DFT results

Formula & Space group & System & Functional & Remark & Result & expt. \\
\hline
K$_{2}$MnU$_{3}$O$_{11}$ (potassium manganese uranium oxide) & R$\bar{3}$c & - & r2SCAN+U & - & K RMS displacement per axis at 298 K 0.116 angstrom; Mn RMS displacement per axis at 298 K 0.087 angstrom; U RMS displacement per axis at 298 K 0.064 angstrom; O RMS displacement per axis at 298 K 0.098 angstrom & - \\
amorphous In89Hf11 oxide & - & - & r2SCAN+rVV10 & a learned potential made the glass & mass per unit volume 7.09 g/cm³ & - \\
Zr$_{3}$O$_{2}$ (zirconium oxide) & Cm & - & r2SCAN & - & mean atomic volume 15 Å³/atom & - \\
K$_{2}$Hg$_{2}$IrO$_{6}$ (potassium mercury iridium oxide) & C2/m & - & r2SCAN shifted to the HSE06 gap & - & calculated offset of the absorption onset above the band gap 0.02 eV; photon energy hν at the 10 per micron onset of direct absorption 2.14 eV; direct optical absorption coefficient α at λ = 589 nm 0.00 per μm; ideal solar conversion efficiency of a 0.5 micron thick PV cell without phonon-assisted absorption 17.3 % & - \\
UFr$_2$F$_8$ & I4/mmm & - & r2SCAN+U & - & U–F nearest-neighbor distance 2.12 angstrom; Fr–F nearest-neighbor distance 3.13 angstrom & - \\
C7H4NiO2S7 & C2/c & - & rVV10 & - & mean atomic volume 15 Å³/atom & volume = 15.38 Å³/atom (diffraction) \\
Sc$_{3}$In$_{2}$Te$_{6}$ (scandium indium telluride) & C2/m & - & r2SCAN & - & theoretical density 5.41 g/cm³; energy relative to competing phases 45 meV/atom; cohesion energy 3.84 eV atom⁻¹; N(E$_{F}$) 0.29 per eV per atom & - \\
intermetallic TiRhPdAg & Pmmm & lattice fixed to that of ZrRhPdAg & PET-MAD-S 1.6 (machine-learned potential) & - & wavenumber of the lowest-lying optical phonon at the Brillouin zone centre (negative if imaginary) -66.78 cm-1 & - \\
ZrAsO$_{4}$ & Cm & - & r2SCAN & - & elastic constant C$_{11}$ 131 GPa; elastic constant C$_{12}$ 40.6 GPa; elastic constant C$_{13}$ 33.6 GPa; elastic constant C$_{22}$ 229 GPa; elastic constant C$_{23}$ 40.5 GPa; elastic constant C$_{33}$ 116 GPa & - \\
ZnHg$_{3}$Te$_{4}$ (zinc mercury telluride) & R3m & - & SevenNet-0 (machine-learned potential) & without LO-TO splitting & maximum zone-center phonon frequency (no LO-TO splitting) 152 cm-1 & - \\
Co$_{2}$P$_{2}$O$_{7}$ & P2$_{1}$/c & - & r2SCAN & not the ground state & magnetic moment 0.5 μ_B/atom & - \\
intermetallic Y$_{7}$Pt$_{3}$ & P6$_{3}$mc & temperature: 300 & PET-OMat, anharmonic (SCPH), on a structure that the potential relaxed and DFT didn't & - & static frequency of the softest supercell mode at 300 K from SCPH with an MLIP 17 cm-1; lowest cell-doubling ω$_{static}$ (SCPH, 300 K, MLIP) 23 cm-1; SCPH anharmonicity parameter σ at T = 300 K with quantum nuclear motion, using a machine-learning interatomic potential 0.27; vibrational free energy at 300 K from SCPH with a machine-learned potential -62.9 meV/atom; minimum T with no imaginary phonon modes (SCPH + MLIP) 0.0 K; anharmonicity measure σ^A at 300 K without zero-point motion (SCPH, machine-learned potential) 0.26 & - \\